Computed values

Crystal, Symmetry, Case, Theory, Volume per atom [Å³/atom], expt.
BeO, "P4_2/mnm, No. 136", +1.2% (100) biaxial strain, Tersoff (force field), 8.1, unstrained BeO (P42/mnm): volume = 6.97 Å³/atom (diffraction)
LiCu2Zn2Al7, "P4/mmm, No. 123", -, DFT (r2SCAN), 14.8, -
Mn6Co5Ni, "Immm, No. 71", -, DFT (r2SCAN), 11.6, -
GaN, "P4_2/mnm, No. 136", -, SCAN0, 11.7, GaN (P63mc): volume = 11.52 Å³/atom (diffraction)
Cs2Ac2USe6, "C2/m, No. 12", -, r2SCAN+rVV10, 39.4, -
CdI2-type FeI2, -, -, PBE0, 36.3, -
NaLaOsO6, P312, -, DFT (r2SCAN), 14.3, -
Hf2NiAs2, P63/mmc, -, DFT (r2SCAN), 17.0, -
CaAuAs, P63/mmc, -, DFT (r2SCAN), 22.4, -
tetragonal YNbO4, I41/a, -, DFT (r2SCAN), 12.4, YNbO4 (C2/c): volume = 12.36 Å³/atom (diffraction)
CoBe3, "Fm-3m, No. 225", -, r2SCAN+rVV10, 8.2, -
SbB4P3As2, "R3m, No. 160", at 6 GPa, DFT (r2SCAN), 14.4, -